Simulation summary

According to DFT-HSE06, cubic ZnS (100)/cubic GaP (100), coincidence cell 2 (remark: this method missed its lab check) has a conduction band lineup (ZnS measured from GaP) of 0.51 eV.

At the DFT-HSE06 level, monoclinic LaZnNiFeO$_6$ (Cm, No. 8) shows a computed electronic band gap of 0.28 eV.

Experiment gives unstrained GaP0.6As0.4 (alloy, F-43m) a band gap of 2.1 eV (300 K). At the PBE0 level, tetragonal ordered GaP$_{0.6}$As$_{0.4}$ (I$\bar{4}$m2, No. 119) (on the lattice of In5P3As2) shows a computed electronic band gap of 0.49 eV.

At the DFT-r2SCAN level, rhombohedral La$_4$PtAgAu$_2$ (R$\bar{3}$m, No. 166) shows a Drude plasma energy ħΩ_p of 4.25 eV, an RMS Fermi velocity of 4.62 ×10⁵ m/s, a product of resistivity and mean free path of 13.4 ×10⁻¹⁶ Ω m², a min. plasma freq. of 4.06 eV, a ħω_p (max) of 4.35 eV and a resistivity–mean free path product along the best axis of 12.8 ×10⁻¹⁶ Ω m².

According to r2SCAN+rVV10 with HSE06 band edges, orthorhombic Ge$_2$ON$_2$ (110)/tetragonal ZrO$_2$ (100) has a valence band lineup (Ge$_2$ON$_2$ measured from ZrO$_2$) of 0.556 eV and a conduction band lineup (Ge$_2$ON$_2$ measured from ZrO$_2$) of -0.678 eV.

According to DFT-r2SCAN, orthorhombic Sc$_8$Fe$_2$Ag (Imm2, No. 44) has a number of 3d electrons per scandium atom in filled states of 1.9, an occupied Sc 3d band centre relative to E$_F$ of -1.08 eV, a number of 3d electrons per iron atom in filled states of 6.8, an occupied Fe 3d band centre relative to E$_F$ of -2.11 eV, a number of 4d electrons per silver atom in filled states of 9.7 and an occupied Ag 4d band centre relative to E$_F$ of -5.37 eV.

In the lab, Mg3N2 (Ia-3) shows a cohesive energy of 439.58 kcal/mol (0 K). At the diffusion Monte Carlo on cohesion (with LDA's fixed nodes) level, α-magnesium nitride shows a DMC atomization energy per atom of 3.761 eV atom⁻¹.

According to DFT-HSE06, interstitial C in amorphous La2Si2O7 (mean over sites) (remark: this method failed its lab check; a learned potential made the glass) has a charge-state transition level (4+/3+) referenced to the VBM of 3.44 eV, a charge-state transition level (4+/3+) under the CBM of 2.39 eV, a charge-state transition level (3+/2+) referenced to the VBM of 1.32 eV, a charge-state transition level (3+/2+) under the CBM of 4.51 eV, a charge-state transition level (2+/1+) referenced to the VBM of 3.65 eV and a charge-state transition level (2+/1+) under the CBM of 2.19 eV.

According to r2SCAN+rVV10, hexagonal V$_2$AlC (0001) on top of cubic ZnS (110), coincidence cell 3 has a shortest interatomic distance across the interface of 2.29 Å and an interface dipole of 0.614 eV.

According to DFT-r2SCAN, SrCu3Si (Imma) has an E$_{form}$ of -0.20 eV atom⁻¹.

According to DFT-r2SCAN, V3Ir2Ga3 (P-62m) has a Drude plasma energy ħΩ_p of 1.94 eV, an RMS Fermi velocity of 1.86 ×10⁵ m/s, a product of resistivity and mean free path of 26.3 ×10⁻¹⁶ Ω m², a min. plasma freq. of 1.36 eV, a ħω_p (max) of 2.76 eV and a resistivity–mean free path product along the best axis of 12.7 ×10⁻¹⁶ Ω m².

At the DFT-r2SCAN level, Y2RhPd (P4/mmm) shows an electronic DOS at the Fermi energy of 0.59 per eV per atom.

According to r2SCAN+U+rVV10, orthorhombic ScVO$_2$Cl$_2$ (Pmm2, No. 25) has a magnetic moment per atom of 0.00 μ_B/atom.

According to DFT-r2SCAN, tetragonal Pb$_2$Zn$_2$BiSbF$_2$ (P4mm, No. 99) has a lowest ω$_{opt}$(Γ) (< 0 if imaginary) of 25.24 1/cm.

At the DFT-r2SCAN level, ScPtIn2 (Cmcm) shows an electronic DOS at the Fermi energy of 0.41 per eV per atom.

In experiments on C6H16O4P2 (P-1) at ambient pressure, the volume is 9.21 Å³/atom (294 K, diffraction). According to rVV10, triclinic C$_6$H$_{16}$O$_4$P$_2$ (P$\bar{1}$, No. 2) (at 8 GPa) has a volume per atom of 6.9 Å3/atom.

At the r2SCAN + SOC level, triclinic Sr$_4$PbPt$_4$O$_{11}$ (P$\bar{1}$, No. 2) shows a valence-band spin-splitting energy of 0.00 meV, a spin-splitting parameter α of the valence band of 0.00 eV Å, a spin-orbit-induced spin splitting in the conduction band of 0.00 meV and a conduction-band spin-splitting constant α of 0.00 eV Å.

According to PBE0, the B-B pair (B$_\text{N}$–B$_\text{N}$) in hexagonal boron nitride has a charge-state transition level (1+/0) referenced to the VBM of 1.16 eV, a charge-state transition level (0/1-) referenced to the VBM of 4.26 eV and a charge-state transition level (1-/2-) referenced to the VBM of 5.34 eV.

According to DFT-r2SCAN, NaTaTeO6 (Imma) has a K$_0$ of 127 GPa.

At the r2SCAN+rVV10 level, monoclinic SiAsS$_3$ (C2/m, No. 12) shows an elastic constant C$_{44}$ of 22.4 GPa, an elastic constant C$_{55}$ of 4.7 GPa, an elastic constant C$_{66}$ of 5.5 GPa, an elastic constant C$_{15}$ of -1.4 GPa, an elastic constant C$_{25}$ of 0.1 GPa and an elastic constant C$_{35}$ of -4.1 GPa.

According to DFT-HSE06, a H interstitial (H$_\text{i}$) in delafossite silver gallium oxide (R$\bar{3}$m, No. 166) has a charge-state transition level (1+/0) referenced to the VBM of 1.98 eV and a charge-state transition level (1+/0) under the CBM of 0.04 eV.

According to DFT-r2SCAN, monoclinic Pd$_6$Ag$_3$Sb (P2$_1$/m, No. 11) has a magnetic moment per atom of 0.00 μ_B/atom.

At the HSE06 + SOC level, CB electrons in hexagonal Y$_3$CuSnS$_7$ (P6$_3$, No. 173) shows a thermopower at room temperature for a doping level of 1e+18 cm⁻³ of -544 μV/K, a thermopower at room temperature for a doping level of 1e+19 cm⁻³ of -347 μV/K, a thermopower at room temperature for a doping level of 1e+20 cm⁻³ of -163 μV/K and a thermopower at room temperature for a doping level of 1e+21 cm⁻³ of -49 μV/K.

At the DFT-r2SCAN level, orthorhombic CuMnHfS$_4$ (Imma, No. 74) shows a size of the Mn NMR quadrupolar coupling C$_Q$ of 6.47 MHz, a highest pure quadrupole resonance frequency of manganese of 1.94 MHz, a principal EFG component V$_{zz}$ at the Hf site of 9.87 ×10²¹ V/m², an EFG asymmetry parameter η at the Hf site of 0.49, a size of the Hf NMR quadrupolar coupling C$_Q$ of 804 MHz and a highest pure quadrupole resonance frequency of hafnium of 168 MHz.